Computed values

We ran r2SCAN on tetragonal SrMnSn [P4/nmm] and found that its elastic constant C11 is 93.3 GPa, its elastic constant C12 is 10.7 GPa, its elastic constant C13 is 27.8 GPa, its elastic constant C33 is 64.6 GPa, its elastic constant C44 is 29.9 GPa and its elastic constant C66 is 34.3 GPa.
We ran r2SCAN on Ca8CuN2 [C2/m] and found that its intraband plasma frequency is 2.27 eV, its RMS Fermi velocity is 3.38 ×10⁵ m/s, its electrical resistivity times electron MFP is 34.3 ×10⁻¹⁶ Ω m², its lowest free-carrier plasma energy is 1.88 eV, its ω_p,max is 2.56 eV and its ρλ product along the best axis is 27.8 ×10⁻¹⁶ Ω m².
We ran r2SCAN on the (001) surface of rock-salt KBr [Fm-3m] (16.4 Å film) and found that its calculated lowest direct bandgap is 5.105 eV. As measured, bulk KBr (Fm-3m) has a band gap of 7.3 eV (threshold of recombination-luminescence excitation).
We ran r2SCAN on the O 1s XPS peak of triclinic CeHf3O8 [P1] (reference: IrO2, in space group 136) and found that its E_B measured from E_VBM is 527.77 eV, its core-level shift is -2.23 eV, its initial-state contribution to the core-level shift is -3.56 eV and its final-state contribution to the core-level shift is 1.34 eV.
When Ag on Zn's site in ZnInGaO4 [R3m] (in the growth that favours it most) is calculated with r²SCAN with HSE06 band edges, the formation energy E_f of the defect with charge 0 for a Fermi level at the top of the valence band is 1.87 eV and the formation energy E_f of the defect with charge -1 for a Fermi level at the top of the valence band is 4.25 eV.
We ran r²SCAN+U on tetragonal Tl4PuO5 [I4/m] and found that its formation energy is -1.55 eV atom⁻¹.
We ran r2SCAN on tetragonal YIrGe [P4/nmm] and found that its dip position in the reflection spectrum is 740 nm and its dip reflectance is 39 %.
When CuPt2ScO6 [P-1] is calculated with r2SCAN, the calculated smallest direct gap is 0.64 eV.
When Ga on Ge's site next to S on Ge's site in diamond-cubic Ge [Fd-3m] is calculated with r2SCAN, the minimum energy found with respect to the nearest pair for charge +1 and defect–defect distance 4.01 Å is 0.54 eV, the minimum energy found with respect to the nearest pair for charge +1 and defect–defect distance 4.71 Å is 0.64 eV and the minimum energy found with respect to the nearest pair for charge +1 and defect–defect distance 5.68 Å is 0.68 eV.
We ran r²SCAN+rVV10 on trigonal Mo3Se4S2 [P3m1] and found that its formation energy is -0.81 eV atom⁻¹.
We ran r²SCAN+U on monoclinic Zn3MnF8 [Cm] and found that its net spin moment is 0.00 μB/atom.
When ordered Hf0.5Zr0.5O2 [P-4m2] is calculated with r2SCAN, the m_h* (Fröhlich model) is 1.8 m_0 and the Fröhlich-model mass m* of conduction electrons is 1.0 m_0.
We ran Ziman's formula (on r²SCAN's electron-phonon coupling, with PBEsol's spin-orbit correction) on cubic HfW7 [Im-3m] and found that its r2SCAN phonon-limited temperature coefficient of resistivity α at 300 K with any correction for spin-orbit coupling is 0.366 % per K.
We ran r2SCAN on tetragonal CrIrAl5 [P4/mmm] and found that its reflectivity at 450 nm is 47 %, its reflectivity at 550 nm is 52 %, its reflectivity at 633 nm is 56 % and its reflectivity at 650 nm is 56 %.
When P-6c2 BaTiSi3O9(11-20) on Cmcm Ta3N5(110) is calculated with r²SCAN+rVV10, the d_min (film–substrate) is 1.74 angstrom.
We ran r2SCAN on BaSr6Zn2 [C2/m] and found that its average Bader volume per Ba atom is 41.5 Å^3, its average Bader volume per Sr atom is 40.3 Å^3 and its average Bader volume per Zn atom is 59.7 Å^3.